First-principles data

LiAg [#62] was studied in PBEsol, quasi-harmonic to first order, at constant pressure, where its heat capacity at constant pressure at 300 K by PBEsol equals 47.4 J/(mol K).

Within PBEsol, quasi-harmonic to first order, at constant pressure, with the electrons' part, if any, SrAu4Cd2 [#139] is found to have a heat capacity at constant pressure at 300 K by PBEsol of 180.6 J/(mol K).

ZnCoFe4O8 [#216] (element: Fe) was studied in PET-OMat, harmonic, at constant volume, on a structure that the potential relaxed and DFT didn't, where its harmonic heat capacity at 298 K by a learned potential equals 274 J/(mol K).

alpha-Ta2C [#164] (under 6 GPa) was studied in PET-OMAD-S (machine-learned potential), where its lowest optical phonon at the zone centre (negative if imaginary) equals 121.8 cm⁻¹, its mean linear thermal expansion coefficient at 300 K equals 5.139 10⁻⁶/K, its thermal expansion coefficient across the c axis at 300 K equals 5.548 10⁻⁶/K, its thermal expansion coefficient along the c axis at 300 K equals 4.321 10⁻⁶/K, its mean Grüneisen parameter at 300 K equals 1.635 and its heat capacity at constant pressure at 300 K equals 58.98 J/(mol K). Measurements on Ta2C (P-3m1) at ambient pressure find a linear thermal expansion coefficient of 7.8 10⁻⁶/K and a heat capacity of 60.95 J/(mol K) (298.15 K).

Within LDA, rock-salt BaO [#225] (under 1.5 GPa) is found to have a mean linear thermal expansion coefficient at 300 K of 10.50 10⁻⁶/K, a mean Grüneisen parameter at 300 K of 1.517, a heat capacity at constant pressure at 300 K of 47.32 J/(mol K) and an entropy at 298.15 K of 69.32 J/(mol K). Experimentally, BaO (Fm-3m) at ambient pressure has a Grüneisen parameter of 1.56, a heat capacity of 47.8 J/(mol K) (298 K) and a standard entropy of 70.42 J/(mol K) (298 K). Experimentally, BaO (NaCl type, Fm-3m) has a linear thermal expansion coefficient of 12.8 10⁻⁶/K (mean coefficient on heating, labelled alpha-1000).

Within GGA-PBEsol, C [#227] is found to have a mean linear thermal expansion coefficient at 300 K of 1.033 10⁻⁶/K, a mean Grüneisen parameter at 300 K of 0.753, a heat capacity at constant pressure at 300 K of 6.296 J/(mol K) and an entropy at 298.15 K of 2.351 J/(mol K). Experiment gives it a linear thermal expansion coefficient of 1 10⁻⁶/K (diamond, 300 K, type IIa), a Grüneisen parameter of 1.1 (diamond, derived from expansion, compressibility and heat capacity), a heat capacity of 6.03 J/(mol K) (diamond, 298 K) and a standard entropy of 2.4 J/(mol K) (298.15 K, evaluated table of thermochemical data).

full-Heusler HfNi2Sn was studied in PET-OMAD-S (machine-learned potential), where its lowest optical phonon at the zone centre (negative if imaginary) equals 116.2 cm⁻¹, its mean linear thermal expansion coefficient at 300 K equals 14.65 10⁻⁶/K, its mean Grüneisen parameter at 300 K equals 2.546, its heat capacity at constant pressure at 300 K equals 99.68 J/(mol K) and its entropy at 298.15 K equals 158.44 J/(mol K).

Cu5Te2Br [#62] was studied in a learned potential, quasi-harmonic to first order, at constant pressure, on a structure that the potential relaxed and DFT didn't, where its heat capacity at constant pressure at 300 K by a learned potential equals 196.8 J/(mol K).

ordered Hf0.5Zr0.5 [#187] was studied in PBEsol, harmonic, where its ratio of the lowest phonon gap's upper edge to its lower (1 if there is no gap) by PBEsol equals 1, its zero-point energy by PBEsol equals 22.6 meV per atom and its vibrational entropy at 298 K by PBEsol equals 40.3 J/(mol K).

Within GGA-PBEsol, BaScGeH [P-6m2] is found to have a lowest optical phonon at the zone centre (negative if imaginary) of 98.01 cm⁻¹, a mean linear thermal expansion coefficient at 300 K of 14.29 10⁻⁶/K, a thermal expansion coefficient across the c axis at 300 K of 5.290 10⁻⁶/K, a thermal expansion coefficient along the c axis at 300 K of 32.28 10⁻⁶/K, a mean Grüneisen parameter at 300 K of 1.336 and a heat capacity at constant pressure at 300 K of 83.08 J/(mol K).

Within PBEsol, quasi-harmonic to first order, at constant pressure, with the electrons' part, if any, BaBi2 [#11] is found to have a heat capacity at constant pressure at 300 K by PBEsol of 75.9 J/(mol K).

Within GGA-PBEsol, CdGeN2 [#166] is found to have a lowest optical phonon at the zone centre (negative if imaginary) of 81.55 cm⁻¹, a mean linear thermal expansion coefficient at 300 K of 10.95 10⁻⁶/K, a thermal expansion coefficient across the c axis at 300 K of 10.63 10⁻⁶/K, a thermal expansion coefficient along the c axis at 300 K of 11.61 10⁻⁶/K, a mean Grüneisen parameter at 300 K of 2.031 and a heat capacity at constant pressure at 300 K of 82.28 J/(mol K).

Within PET-OMAD-S (machine-learned potential), zinc-blende AlAs [F-43m] is found to have a mean linear thermal expansion coefficient at 300 K of 3.925 10⁻⁶/K, a mean Grüneisen parameter at 300 K of 0.494, a heat capacity at constant pressure at 300 K of 44.38 J/(mol K) and an entropy at 298.15 K of 56.24 J/(mol K). When it is measured, the linear thermal expansion coefficient is 5.2 10⁻⁶/K (sphalerite, 300 to 1100 K, mean, from lattice parameter data), the Grüneisen parameter is 0.66 (high-temperature value, thermal expansion), the heat capacity is 46 J/(mol K) (single crystal) and the standard entropy is 60.25 J/(mol K) (298.15 K).

RbVTeO6 [#5] was studied in a learned potential, harmonic, at constant volume, on a structure that the potential relaxed and DFT didn't, where its harmonic heat capacity at 298 K by a learned potential equals 165.6 J/(mol K).

Within GGA-PBEsol, AlB2-type VB2 [P6/mmm] is found to have a lowest optical phonon at the zone centre (negative if imaginary) of 486.7 cm⁻¹, a mean linear thermal expansion coefficient at 300 K of 5.379 10⁻⁶/K, a thermal expansion coefficient across the c axis at 300 K of 3.429 10⁻⁶/K, a thermal expansion coefficient along the c axis at 300 K of 9.278 10⁻⁶/K, a mean Grüneisen parameter at 300 K of 1.466 and a heat capacity at constant pressure at 300 K of 45.57 J/(mol K). Experimentally, VB2 (P6/mmm) has a linear thermal expansion coefficient of 7.5 10⁻⁶/K (293 to 1273 K), a linear thermal expansion coefficient of 4.7 10⁻⁶/K (in the basal plane, 300 K, high-temperature X-ray powder diffraction), a linear thermal expansion coefficient of 7.6 10⁻⁶/K (300 to 1300 K) and a heat capacity of 46.98 J/(mol K) (AlB2 type).

Within a learned potential, harmonic, on a structure that the potential relaxed and DFT didn't, CsNb2O5H [#109] is found to have a ratio of the lowest phonon gap's upper edge to its lower (1 if there is no gap) by a learned potential of 1.11, a zero-point energy by a learned potential of 77.2 meV per atom and a vibrational entropy at 298 K by a learned potential of 202.5 J/(mol K).

Ti3Ta2Mo2Zn [#123] was studied in PET-MAD, harmonic, on a structure that the potential relaxed and DFT didn't, where its ratio of the lowest phonon gap's upper edge to its lower (1 if there is no gap) by a learned potential equals 1, its zero-point energy by a learned potential equals 31.3 meV per atom and its vibrational entropy at 298 K by a learned potential equals 260.8 J/(mol K).

Within a learned potential, harmonic, at constant volume, on a structure that the potential relaxed and DFT didn't, YNi2Ir3 [#191] (element: Y) is found to have a harmonic heat capacity at 298 K by a learned potential of 141.6 J/(mol K).

antifluorite Li2S was studied in PET-OMAD-S (machine-learned potential), where its lowest optical phonon at the zone centre (negative if imaginary) equals 331.2 cm⁻¹, its mean linear thermal expansion coefficient at 300 K equals 25.67 10⁻⁶/K, its mean Grüneisen parameter at 300 K equals 1.312, its heat capacity at constant pressure at 300 K equals 64.53 J/(mol K) and its entropy at 298.15 K equals 60.06 J/(mol K). Measurements on it find a standard entropy of 61 J/(mol K) (298 K).

Within PBEsol, harmonic, Os2VAl [#225] is found to have a ratio of the lowest phonon gap's upper edge to its lower (1 if there is no gap) by PBEsol of 1.05, a zero-point energy by PBEsol of 40.8 meV per atom, a vibrational entropy at 298 K by PBEsol of 109.2 J/(mol K) and a harmonic heat capacity at 298 K by PBEsol of 89.6 J/(mol K).

zircon-type ScPO4 [#141] was studied in PET-OMAD-S (machine-learned potential), where its entropy at 298.15 K equals 84.84 J/(mol K).

Within PET-OMAD-S (machine-learned potential), LuAsO4 [#141] is found to have a mean linear thermal expansion coefficient at 300 K of -1.260 10⁻⁶/K, a mean Grüneisen parameter at 300 K of -0.178, a heat capacity at constant pressure at 300 K of 114.90 J/(mol K) and an entropy at 298.15 K of 133.32 J/(mol K).

FrBHBr3 [#62] was studied in r²SCAN+rVV10, harmonic, at constant volume, where its harmonic heat capacity at 298 K by r2SCAN equals 117.0 J/(mol K).

Ba2Sn [Fm-3m] (temperature: 600) was studied in PET-OMat, anharmonic (SCPH), on a structure that the potential relaxed and DFT didn't, where its vibrational entropy at 600 K by SCPH in a learned potential equals 216.3 J/(mol K), its temperature from which it is stable by SCPH in a learned potential equals 0.0 K and its anharmonicity σ, without zero-point motion, at 600 K by SCPH in a learned potential equals 0.39.